Simulation summary

formula, symmetry, functional, remark, aggregate shear modulus [GPa], polycrystalline Young's modulus E [GPa], polycrystalline Poisson's ratio ν, elastic stiffness constant C11 [GPa], elastic stiffness constant C12 [GPa], elastic stiffness constant C13 [GPa], lab value
orthorhombic ZnSb, Pbca, optB88-vdW, -, 28.2, 70.9, 0.256, 78.8, 30.3, 31.1, "shear modulus = 32.2 GPa (at 300 K, from ultrasonic elastic constants), Young's modulus = 80.6 GPa (single crystal, 300 K, Hill average of ultrasonic elastic constants), Poisson's ratio = 0.253 (single crystal, 300 K, Hill average of ultrasonic elastic constants)"
PbAlO(BO3), Pnma, LAK, -, 53.4, 134, 0.249, 90.1, 38.6, 87.9, -
monoclinic MnSiO3, P2_1/c, revPBE+D3, D3 may have made this false, 39.0, 100, 0.282, 178, 65.6, 58.4, -
orthorhombic perovskite ScAlO3, -, r2SCAN+D3, -, 135, 341, 0.257, 468, 162, 144, "shear modulus = 140 GPa (perovskite, isotropic aggregate)"
YNi2B2C, I4/mmm, r2SCAN, -, 82.1, 216, 0.315, 300, 148, 143, "C11 = 279.4 GPa (77 K, ultrasonic phase method), C12 = 145 GPa (300 K, time of flight), C13 = 125 GPa (single crystal, 300 K, resonant ultrasound spectroscopy)"
tetragonal Be4B, P4/nmm, MS2, -, 154, 340, 0.103, 382, -9.4, 57.3, "shear modulus = 135 GPa (ceramic, contains BeO and BeB2 impurities, some porosity), Poisson's ratio = 0.094 (ceramic, 1.5% voids)"
γ-Ni2SiO4, -, LDA, -, 95.3, 253, 0.327, 389, 171, 171, "shear modulus = 106 GPa (spinel, single crystal, 298 K), C11 = 366 GPa (spinel, single crystal, 298 K), C12 = 155 GPa (spinel, single crystal, 298 K); Ni2SiO4 (olivine, Pnma): Poisson's ratio = 0.29 (single crystal, 298 K, Hill average of single-crystal constants, Brillouin scattering)"
L12 Cu3Au, -, r2SCAN+D4, -, 54.4, 147, 0.354, 210, 148, 148, "C11 = 187 GPa (L1_2, single crystal, 298 K), C12 = 138.3 GPa (single crystal); Cu3Au (fcc, Fm-3m): Young's modulus = 114.74 GPa (polycrystal)"